First-principles data

When TiMnCoGa [Pmmm] is calculated with r²SCAN, the net magnetic moment is 0.00 μB/atom.

We ran r²SCAN on Ca2AuP [Amm2] and found that its mean Bader charge (Ca) is 1.42 e, its mean Bader charge (Au) is -1.25 e and its mean Bader charge (P) is -1.59 e.

When Y3AsTe2 [P-3m1] (under biaxial strain of +1.5% in the (0001) plane) is calculated with r²SCAN, the lattice constant a is 4.310 Å, the lattice constant c is 10.50 Å, the density is 5.868 g/cm³, the mean distance to the nearest neighbour is 2.989 Å, the shortest distance from As to its first shell of neighbours is 2.895 Å and the longest distance from As to its first shell of neighbours is 2.895 Å.

When MnAu2(CN)8·8H2O [P-1] is calculated with r²SCAN+rVV10, the energy above hull is 299 meV/atom, the cohesive energy is 4.37 eV/atom, the density is 2.57 g/cm³ and the formation energy with spin-orbit coupling is -0.395 eV/atom.

We ran r²SCAN on CuCdCr4Se8 [F-43m] and found that its log moment slope with log volume is 0.55 and its hydrostatic bulk modulus is 74.8 GPa.

When CaPt2AlGe [P4/nmm] is calculated with r²SCAN, the field gradient Vzz (Ca) is 0.98 ×10²¹ V/m², the field gradient's asymmetry (Ca) is 0.00, the quadrupole coupling size (Ca) is 0.967 MHz, the highest NQR line (Ca) is 0.207 MHz, the field gradient Vzz (Al) is -0.81 ×10²¹ V/m² and the field gradient's asymmetry (Al) is 0.00.

When LuCu6S8 [Fm-3m] is calculated with GGA-PBEsol (remark: without LO-TO splitting), the highest zone-center phonon frequency is 332 cm-1.

When alpha-germanium monoselenide [Pnma] (-1% [010] uniaxial strain) is calculated with rVV10, the lowest optical phonon at the zone centre (negative if imaginary) is 24.23 cm⁻¹.

We ran r²SCAN on glassy Ta-Si-Mg-O-N (cation ratio Ta:Si:Mg = 45:37:18, N/(N+O) = 0.26) (remark: a learned potential made the glass) and found that its formation energy is -2.383 eV/atom.

When Ac3SnI3 [I4_132] (compare: elements) is calculated with GGA-PBEsol, the volume in PBEsol is 41.29 Å³ per atom and the formation energy in PBEsol is -1.167 eV per atom.

When BaSrCa2Au [P4/mmm] is calculated with r²SCAN, the states at Fermi level with spin-orbit coupling is 0.72 per eV per atom.

When YIrGa3 [Pm-3m] is calculated with r²SCAN (remark: metallic, and in good metals electrons carry most of the heat), the bulk over shear modulus is 2.05, the longitudinal sound speed is 4.75 km/s, the transverse sound speed is 2.58 km/s, the mean sound speed is 2.88 km/s, the Debye temperature is 331 K and the minimum lattice thermal conductivity is 0.82 W/(m K).

We ran r²SCAN on Ca3MgCu2 [C2/m] and found that its states at the Fermi level is 0.63 per eV per atom.

When La3Te4 [I-43d] (+1% uniaxial strain along [110]) is calculated with GGA-PBEsol, the density of states within about 0.4 eV of the Fermi level is 0.735 states/eV per atom, the energy relative to the unstrained cell is 0.707 meV/atom and the uniaxial stress, positive in tension is 0.706 GPa.

We ran r²SCAN on Ca6Mg20In3 [R-3m] and found that its formation energy is -0.16 eV/atom.

When MgMo6Te6 [C2/m] is calculated with r²SCAN+rVV10, the layer thickness between outermost nuclei is 6.39 Å, the layer spacing in the crystal is 7.95 Å and the shortest contact between layers is 3.70 Å.

We ran GGA-PBEsol on Pb2PdO3 [Immm] and found that its lowest optical phonon at the zone centre (negative if imaginary) is -173.8 cm⁻¹.

When CrVO4-type iron(III) phosphate is calculated with r²SCAN+U, the bulk modulus is 111 GPa. Experiment gives it a bulk modulus of 104 GPa (high-pressure neutron powder diffraction).

When Li2HgSiO4 [I-42m] is calculated with r²SCAN, the electronic permittivity is 3.68, the lowest optical vibration at Γ is 59 cm⁻¹, the highest vibration at Γ, with the longitudinal shift is 963 cm⁻¹ and the mean frequency of the polar vibrations is 84 cm⁻¹.

When WMnCo [Imma] is calculated with r²SCAN, the unscreened plasma energy of free electrons is 3.46 eV, the least unscreened plasma energy over polarisations is 3.38 eV, the lowest plasmon is 22.18 eV, the sunlight absorbed by an opaque piece is 38 %, the daylight through a 10 nm film is 14 % and the width of hyperbolic range is 0.00 eV.

We ran r²SCAN on Ti2Sn [P6_3/mmc] and found that its density is 6.52 g/cm³, its energy above competing phases is 13 meV/atom, its cohesive energy is 4.58 eV/atom and its states at Fermi level is 0.26 per eV per atom.

We ran r²SCAN on Cu2HfIn [Fm-3m] and found that its reflectance (450 nm) is 41 %, its reflectance (550 nm) is 45 %, its reflectance (633 nm) is 54 % and its reflectance (650 nm) is 54 %.

When In4SnSe8 [R3m] is calculated with r²SCAN, the volume is 27.4 Å³/atom.

When SrAgNpTe3 [P2_1/m] is calculated with r²SCAN+rVV10, the volume is 32.6 Å³/atom.

When ordered MnCd0.5Zn0.5O2 [I-42m] is calculated with PET-OMat-S (machine-learned potential) (remark: not the ground state), the elastic constant C44 is 41.63 GPa, the Poisson's ratio (Hill average) is 0.379, the longitudinal speed of sound in a polycrystal is 5.297 km/s, the transverse speed of sound in a polycrystal is 2.337 km/s and the elastic Debye temperature is 323.4 K.

When FeGa2O4 [I4_1/amd] is calculated with r²SCAN+U, the electron density of states mass is 0.30 m_e, the effective density of conduction states at 300 K is 4.1e+18 per cm³, the distance to the next conduction band of its spin is 1.58 eV, the hole mass is 3.9 m_e, the hole density of states mass is 3.5 m_e and the effective density of valence states at 300 K is 1.6e+20 per cm³.

When Rh4PdIn5 [P4/mmm] is calculated with r²SCAN, the volume is 16.6 Å³/atom.

When Si on Al's site next to a vacancy of Al in theta-Al2O3 [C2/m] is calculated with HSE06 (remark: the host may rearrange around Si_Al–v_Al(0); another spin is within 0.1 eV), the net spin moment (charge 0) is 2 μB.

We ran r²SCAN on Ga5Al7 [C2/m] and found that its colour CIELAB (L*) is 98, its colour CIELAB (a*) is 0.00, its colour CIELAB (b*) is 0.00 and its colour CIELAB (C*) is 0.00.

We ran r²SCAN+rVV10 on CH6O8P2Pu [P21/c] and found that its magnetisation is 0.27 T.

We ran r²SCAN on Ta2BS [P6_3/mmc] and found that its permittivity at 633 nm (ε1) is -2.7 and its permittivity at 633 nm (ε2) is 13.

When C13H18N2OS [Cc] is calculated with HSE06, the calculated band gap is 4.18 eV.